First-principles data

Formula; Symmetry; Method; Isochoric heat capacity (50 K) [J/(mol K)]; Isochoric heat capacity (100 K) [J/(mol K)]; Isochoric heat capacity (200 K) [J/(mol K)]; Isochoric heat capacity (298 K) [J/(mol K)]; Isochoric heat capacity (600 K) [J/(mol K)]; Isochoric heat capacity (1000 K) [J/(mol K)]; observed
rhombohedral Sr6YGa(BO3)6; #148; r2SCAN; 93; 256; 438; 541; 691; 752; -
monoclinic CuInTeS; #9; r2SCAN+rVV10; 38.4; 67.2; 88.4; 94.0; 98.4; 99.2; -
orthorhombic Tl2CdBr4; #55; r2SCAN+rVV10; 116.2; 154.7; 169.4; 172.2; 174.3; 174.3; -
monoclinic Cu2HgSiSeS3; #8; r2SCAN; 62.4; 112.8; 162.4; 180.0; 194.4; 197.6; -
cubic spinel zinc germanate (Zn2GeO4); -; r2SCAN; 17.5; 54.6; 107.1; 134.4; 162.4; 170.1; Zn2GeO4 (R-3): heat capacity = 131.9 J/(mol K) (298.15 K, calorimetry)
triclinic MnCrO3; #2; r2SCAN+U; 5.5; 26.5; 68.0; 91.5; 114.5; 121.0; -
CsDyMo2O8; P2/c; r2SCAN; 62; 122; 191; 228; 274; 289; -
V2O4F; Cc; r2SCAN+U; 21.0; 56.7; 103.6; 128.1; 158.2; 168.0; -
tetragonal AgCuInGaTe4; #82; r2SCAN+rVV10; 93.6; 153.6; 185.6; 192.8; 197.6; 199.2; -
rhombohedral RbZn2(BO3)Br2; #155; r2SCAN; 71.1; 116.1; 154.8; 175.5; 204.3; 216.0; -
monoclinic KCuGaF6; #14; r2SCAN; 46.8; 101.7; 163.8; 190.8; 215.1; 220.5; -
orthorhombic Rb2TeSe2; #36; r2SCAN+rVV10; 75.5; 106.0; 119.0; 122.0; 124.0; 124.5; -
tetragonal Li2CaHfF8; #82; r2SCAN; 34; 98; 200; 246; 284; 294; -
K2CuTaSe4; Fddd; r2SCAN+rVV10; 92.0; 148.0; 182.4; 191.2; 197.6; 198.4; -
monoclinic NbVO4; #12; r2SCAN+U; 10.2; 39.6; 87.0; 111.6; 137.4; 145.2; -
triclinic tribarium tungstate (Ba3WO6); #2; r2SCAN; 65; 120; 180; 208; 237; 245; -
ZnAuF5; P-1; r2SCAN; 40.6; 83.3; 127.4; 147.7; 166.6; 171.5; -
GdCrO3; Pnma; r2SCAN+U; 13.0; 36.0; 75.0; 96.0; 116.0; 121.5; -
tetragonal CaLa2Te4; #122; r2SCAN+rVV10; 92.4; 144.9; 165.9; 170.8; 173.6; 174.3; -
tetragonal ordered AlSb0.5P0.5; #122; r2SCAN+rVV10; 10.0; 21.8; 37.2; 43.2; 48.0; 49.2; -
tetragonal Nb4NiSi; #124; r2SCAN; 27.0; 79.2; 123.0; 136.2; 145.8; 148.2; -
B20 ruthenium monosilicide (RuSi); -; r2SCAN; 5.0; 18.8; 36.2; 42.8; 48.0; 49.2; -
orthorhombic Ti2VO4; #43; r2SCAN+U; 9.1; 42.0; 102.2; 133.7; 162.4; 170.1; -
Mg4P6N12Se; I-43m; r2SCAN; 28; 101; 239; 336; 481; 536; -
tetragonal cadmium sulphide (CdS); #136; r2SCAN+rVV10; 18.0; 30.6; 42.6; 46.2; 49.0; 49.6; CdS (wurtzite, P63mc): heat capacity = 47.4 J/(mol K) (298 K)
CuMnCr4Se8; F-43m; r2SCAN; 92; 216; 304; 328; 343; 347; -
BiCu3S4; I-42m; r2SCAN; 63.2; 120.0; 170.4; 185.6; 196.0; 198.4; -
Rb2TlBi; P21/m; r2SCAN+rVV10; 77.2; 93.2; 98.0; 98.8; 99.6; 99.6; -
monoclinic ordered Mg0.5Hg0.5Se; #11; r2SCAN+rVV10; 20.8; 35.6; 45.2; 47.6; 49.4; 49.6; -
rhombohedral Bi6MnSe10; #166; r2SCAN+rVV10; 216; 345; 401; 413; 422; 423; -
tetragonal Fe8Co; #139; r2SCAN; 26.1; 104.4; 180.9; 203.4; 218.7; 222.3; -
rhombohedral CuMn3Sn2S8; #160; r2SCAN; 85; 199; 294; 322; 342; 347; -